formula  space group  case  experiment  functional  remark  result
SrO2  C2/c, #15  -1.5% (001) biaxial strain  unstrained SrO2 (tetragonal, I4/mmm): density = 4.71 g/cm³ (X-ray density)  r2SCAN  -  lattice constant a 7.146 Å; lattice constant b 3.765 Å; lattice constant c 7.518 Å; density 4.466 g/cm³; mean distance to the nearest neighbour 1.841 Å; shortest distance from O to its first shell of neighbours 1.500 Å
CsYCdSe3  Cmcm  -  a = 4.239, b = 15.819, c = 11.064 Å (153 K, diffraction, on the paper's own axes)  revPBE+D3  -  lattice constant a 4.208 Å; lattice constant b 15.935 Å; lattice constant c 11.005 Å
Hf2Ni2AlAs  I-42d  -  -  HSE06  -  lattice constant a 5.837 Å; lattice constant c 11.74 Å; density 9.567 g/cm³; mean distance to the nearest neighbour 2.524 Å; shortest distance from As to its first shell of neighbours 2.515 Å; longest distance from As to its first shell of neighbours 2.515 Å
ordered Zr0.75Ti0.25Pd3  P-3m1, #164  -  -  r2SCAN  -  lattice constant a 5.612 Å; lattice constant c 9.206 Å; density 10.57 g/cm³; mean distance to the nearest neighbour 2.793 Å
zinc blende Si0.5Ge0.5  -  +1.5% (111) biaxial strain  -  r2SCAN  -  lattice constant a 5.590 Å; density 3.831 g/cm³; mean distance to the nearest neighbour 2.403 Å; shortest distance from Ge to its first shell of neighbours 2.403 Å; longest distance from Ge to its first shell of neighbours 2.426 Å; strain normal to the (111) plane -0.505 %
CoIn  P6/mmm  -  -  PBEsol  -  lattice constant a 5.170 Å; lattice constant c 4.339 Å
IrPdCuGa  F-43m, #216  at a pressure of 10 GPa  -  r2SCAN  -  lattice constant a 5.910 Å; density 13.89 g/cm³; mean distance to the nearest neighbour 2.559 Å; shortest distance from Ga to its first shell of neighbours 2.559 Å; longest distance from Ga to its first shell of neighbours 2.559 Å; change in volume -4.121 %
HfNb2VN4  P3m1  -  -  r2SCAN  -  lattice constant a 2.964 Å; lattice constant c 10.91 Å; density 9.428 g/cm³; mean distance to the nearest neighbour 2.168 Å; shortest distance between two atoms 2.105 Å
monoclinic Cu2GeS3  Cc, #9  -  a = 6.439, b = 11.307, c = 6.42 Å (polycrystal, powder XRD, on the paper's own axes)  BLYP  -  lattice constant a 6.643 Å; lattice constant b 11.572 Å; lattice constant c 6.697 Å; cell angle β 109.25 degrees
Sr2MnWO6  P2_1/c, #14  +1.6% (100) biaxial strain  Sr2MnWO6 (P21/c): a = 5.676 Å (powder, 295 K, X-ray diffraction, on the paper's own axes); unstrained Sr2MnWO6 (cubic, (NH4)3FeF6 type, Fm-3m): density = 6.59 g/cm³ (calculated from lattice constant)  HSE06  not the ground state  lattice constant a 5.646 Å; lattice constant b 5.783 Å; lattice constant c 9.959 Å; density 6.431 g/cm³; mean distance to the nearest neighbour 2.066 Å; shortest distance from W to its first shell of neighbours 1.918 Å
wurtz-stannite Ag2CdSiS4  -  sodium-for-cadmium substitution, site fraction 1/4  -  r2SCAN  -  lattice constant a 7.689 Å; lattice constant b 7.025 Å; lattice constant c 6.618 Å; mean distance from the doped site to its 4 nearest neighbours 2.705 Å; change in volume per atom 0.441 %
Ba3InS4Cl  I4/mcm, #140  -  a = 8.361, c = 14.381 Å (296 K, diffraction)  r2SCAN  -  lattice constant a 8.442 Å; lattice constant c 14.525 Å